Simulation summary

## rock-salt sodium fluoride (Fm-3m, cubic)
rev-vdW-DF2 results
calculated lowest direct bandgap: 6.23 eV
measured: band gap = 11.5 eV

## K₂PdAs₂ (Cmcm, orthorhombic)
r2SCAN+rVV10 results
3p orbital population per K atom (occupied states): 6.0
potassium 3p band centre (filled states only, valence band top at zero): -14.89 eV
4d orbital population per Pd atom (occupied states): 9.3
palladium 4d band centre (filled states only, valence band top at zero): -2.66 eV
4s orbital population per As atom (occupied states): 1.7
arsenic 4s band centre (filled states only, valence band top at zero): -10.64 eV

## amorphous Te₀.₅₃Ge₀.₂₅S₀.₁₇Sb₀.₀₅
r2SCAN with HSE06's shift results
remark: a learned potential made the glass; this method failed a lab check: Tauc gap, between like materials
calculated Tauc gap: 0.831 eV

## Mn₆Rh₅Au (Immm, orthorhombic)
r2SCAN results
max. atomic-sphere spin moment ms: 3.97 μ_B
energy change from the most favourable altermagnetic order to the most favourable competing order: -53 meV per magnetic atom

## Ba2Pt6GaSi (R-3m)
r2SCAN results
lightness in the CIE L*a*b* color space: 76
a* coordinate in CIELAB color space: 2
b* value: -3
CIELAB chroma C*: 3

## YIn₃S₆ (P2₁/m, monoclinic), at 300 K
r2SCAN results
50% thermal conductivity accumulation frequency at 100 nm grain size: 47 cm^-1
90% thermal conductivity accumulation frequency at 100 nm grain size: 150 cm^-1

## LaRhPoO₆ (P312, trigonal)
r2SCAN results
lowest zone-center optical phonon frequency (negative if imaginary): 111.0 cm^-1

## K₂Pt(CN)₆ (potassium hexacyanoplatinate) (P-31m, trigonal), free carriers (electrons)
r2SCAN with spin–orbit coupling results
remark: The electrons are so heavy that they may hop rather than move in bands, which the calculation assumes
absolute Seebeck coefficient S(T = 300 K) at doping level N = 1e+18 cm⁻³: -760 uV/K
absolute Seebeck coefficient S(T = 300 K) at doping level N = 1e+19 cm⁻³: -562 uV/K
absolute Seebeck coefficient S(T = 300 K) at doping level N = 1e+20 cm⁻³: -363 uV/K
absolute Seebeck coefficient S(T = 300 K) at doping level N = 1e+21 cm⁻³: -163 uV/K

## Rb₃Ac₂BiS₆ (C2/m, monoclinic), S vacancy defect (Vac_S), site 8j at 0.23 0.34 0.71
r2SCAN+rVV10 with HSE06 band edges results
free-to-bound emission linewidth at room temperature (electron capture in charge state +2): 0.44 eV

## Cu₃GaAl₂Se₆ (C2, monoclinic), Mg incorporated on the Al sublattice (Mg_Al), site 2b at 0 0.75 0.5
HSE06 results
E(0/-1) - E_VBM: 0.08 eV
E_CBM - E(0/-1): 1.83 eV

## MgBeO2 (P3121)
r2SCAN results
crystallographic density Dx: 3.13 g/cc
cohesive energy: 5.61 eV atom⁻¹

## PbCl2-type thorium disulphide (Pnma, orthorhombic)
BEEF-vdW results
formation energy per atom: -2.05 eV atom⁻¹
measured: formation enthalpy = -626.3 kJ/mol (298 K)

## W₅Si₃ (110) (I4/mcm)/InGaAs₂ (100) (P-4m2) [zincblende (110)] Schottky contact
r2SCAN+rVV10 with HSE06 band edges results
remark: this method failed a lab check: a barrier's change between two metals on one substrate
n-SBH: -0.219 eV
p-SBH: 0.778 eV

## Fe2AlB2 (Cmmm), +1.8% shear strain between [100] and [001]
r2SCAN results
calculated band-gap energy: 0.00 eV
measured: unstrained Fe2AlB2 (Cmmm): band gap = 0 eV (metallic, no gap)

## delafossite silver aluminium oxide (R-3m, rhombohedral), Al self-interstitial (Alᵢ)
DD-RSH-CAM results
remark: further charges may be stable
E(+3/+2) - E_VBM: 0.82 eV
E_CBM - E(+3/+2): 2.68 eV
E(+2/+1) - E_VBM: 1.27 eV
E_CBM - E(+2/+1): 2.23 eV

## NiPd (C2/m, monoclinic)
r2SCAN results
logarithmic volume derivative of the magnetic moment: 0.29
bulk modulus under hydrostatic loading: 188 GPa

## Pr₂Zr₂O₅S₂ (I4/mmm, tetragonal)
PBEsol results
magnetization M: 0.36 μB/atom

## Sr₂MgMn₂P₂O₂ (P-3m1, trigonal)
r2SCAN results
volume: 19.2 Å³ per atom

## Sr₂YPdO₆ (P2₁/c, monoclinic)
r2SCAN results
resistivity × MFP, worst axis: 50.4 ×10⁻¹⁶ Ω m²
spin polarisation of the current: -100 %

## RhSbS₃ (Pnma, orthorhombic)
HSE06 results
calculated lowest direct bandgap: 1.75 eV
calculated band gap including spin-orbit coupling: 1.23 eV
calculated lowest direct energy gap with spin–orbit effects: 1.72 eV

## Ca₃Pa₂ZrN₆ (C2/m, monoclinic)
r2SCAN results
ε1 at 633 nm: 4.7
imaginary part of the dielectric constant at a wavelength of 633 nm: 1.7

## FeCo₃ (P4/mmm, tetragonal)
r2SCAN results
local magnetic moment on Fe: 2.90 μ_B

## (C₄H₄N₂)(C₂I₂F₄) (P-1, triclinic)
r2SCAN+rVV10 shifted to the HSE06 gap results
long-wavelength refractive index: 1.78
high-frequency dielectric constant: 3.17
real refractive index (589 nm): 1.82
optical anisotropy Δn in the long-wavelength limit: 0.445
optical anisotropy Δn (589 nm): 0.501
constringence: 24

## YP₂ (P2₁/c, monoclinic)
r2SCAN results
elastic modulus c44: 63.6 GPa
elastic modulus c55: 66.7 GPa
elastic modulus c66: 62.7 GPa
elastic modulus c15: -5.0 GPa
elastic modulus c25: -5.8 GPa
elastic modulus c35: 7.0 GPa

## MgSb₄Te₇ (P-3m1, trigonal)
r2SCAN+rVV10 results
cohesive energy: 2.82 eV atom⁻¹
crystallographic density Dx: 6.11 g/cc
E_form (SOC): -0.264 eV atom⁻¹

## MnSnS₃ (Pnma, orthorhombic)
r2SCAN+rVV10 results
remark: without LO-TO splitting
maximum zone-center phonon frequency (no LO-TO splitting): 342 cm^-1

## ordered PbS₀.₂Te₀.₈ (Imm2, orthorhombic)
r2SCAN results
remark: doubtful
reciprocal of the direction-averaged inverse hole effective mass: 0.173 m_0

## MgGaRhO4 (Imma), at 300 K
r2SCAN results
cubic-to-harmonic force ratio in percent at classical thermal displacements: 16
Γ_4ph as a percentage of Γ_total for heat-carrying phonons: 3
coherence contribution to lattice thermal conductivity in percent: 1

## LuO(NO3) (I-4)
r2SCANh results
high-frequency dielectric constant: 2.23
min. optical phonon freq. (Γ point): 20 cm^-1
highest zone-centre vibrational frequency including the LO shift: 1582 cm^-1

## Cu₂In₂TeS₃ (C2, monoclinic), free carriers (electrons)
r2SCAN with spin–orbit coupling results
remark: The undoped crystal's own electrons and holes change the coefficient by 10 μV/K or more up to 10¹⁸ per cm³ at 600 K and up to 10¹⁹ at 900 K, and the second set's often at heavier doping and lower temperature too. Those values hang on the gap, and on giving electrons and holes the same relaxation time. r2SCAN usually makes a gap too narrow. HSE06 gives these bands a gap of 1.01 eV
(S²σ/τ)_max at T = 900 K subject to abs(S) ≥ 100 μV/K: 5.6 ×10¹⁰ W/(m K² s)

## Ca₂TeF₂ (I4/mmm, tetragonal)
r2SCAN results
band center of the strongest IR absorption: 254 cm^-1
band strength A of the most intense IR absorption: 906 km/mol
total IR intensity: 1832 km/mol
max. polar LO freq.: 419 cm^-1

## K2MnCr2Se6 (C2/m)
r2SCAN+rVV10 results
DOS effective mass md* of the conduction band: 1.5 m_0
Nc at room temperature: 4.7e+19 per cm³
CB1–CB2 separation within the CBM spin channel: 0.14 eV
energy of the opposite-spin conduction band minimum above the CBM: 0.73 eV
effective mass of a hole (m*h): 1.6 m_0
density-of-states mass md* for holes: 2.2 m_0